First-principles data

We ran DD-RSH-CAM on O vacancy in Sn3O4 (P42/mbc) (site 8g at 0.33 0.83 0.25) and found that its (2-/1-) CTL above the VBM is 2.62 eV and its (2-/1-) CTL below the CBM is 0.29 eV.

When TlCuPO4 (C2/c) is calculated with r²SCAN+U, the largest magnetic moment from the spin density integrated over an atomic sphere is 0.70 μB and the altermagnetic stabilisation energy, min E_other − min EAM is 0.0 meV per magnetic atom.

When wolframite NiWO4(010) contacted by rhombohedral Bi(01-12) is calculated with r²SCAN+rVV10 with HSE06 band edges (remark: this method failed a lab check: a barrier's change between two metals on one substrate), the n-type Schottky barrier height is 1.20 eV and the p-type Schottky barrier height is 2.69 eV.

When YB6 (Pm-3m) is measured, the bulk modulus is 165.9 GPa (cubic CaB6-type, 300 K, synchrotron X-ray diffraction in diamond anvil cell). When yttrium hexaboride (Pm-3m) is calculated with the RPA on the bulk modulus (on r²SCAN's orbitals), the bulk modulus in the random-phase approximation is 180 GPa.

We ran r2SCAN on Sr2NiSn6 (P-3m1) and found that its elastic tensor component C11 is 64.7 GPa, its elastic tensor component C12 is 22.9 GPa, its elastic tensor component C13 is 29.8 GPa, its elastic tensor component C33 is 91.4 GPa, its elastic tensor component C44 is 20.8 GPa and its elastic tensor component C14 is -2.4 GPa.

When Sc5Nb (Cmmm) is calculated with r2SCAN, the perceptual lightness L* is 78, the redness (a*) is 0.00, the CIELAB b* is 4 and the chroma C* is 4.

We ran r2SCAN on Ti4AgIn5 (P4/mmm) and found that its volume is 19.2 Å^3/atom.

When the orthorhombic Cu3Ge(100)/orthorhombic AlInN2(110) [wurtzite (10-10)] interface is calculated with r²SCAN+rVV10 (remark: this method failed a lab check: work of separation), the ideal work of separation is 1.71 J m-2.

We ran HSE06 on NaCo2As3O10 (P-1) and found that its computed band-gap energy is 3.51 eV.

When Na3CoPd3O8 (C2/m) is calculated with r²SCAN+U, the computed minimum direct band gap is 0.81 eV.

Experimentally, Ge0.875Sn0.125 (alloy, diamond cubic, biaxially strained, Fd-3m) has a highest zone-centre phonon of 291.1 cm⁻¹ (film, 300 K, Raman spectroscopy). We ran HSE12 on SnGe7 (P-4m2) (remark: without LO-TO splitting) and found that its highest phonon wavenumber at q = 0 (without LO–TO splitting) is 295 cm^-1.

We ran r2SCAN on the (331) surface of TaRhSn (F-43m) (ending in half a plane of Ta over Rh, from the bulk band edges) and found that its E_vac − E_VBM is 5.14 eV.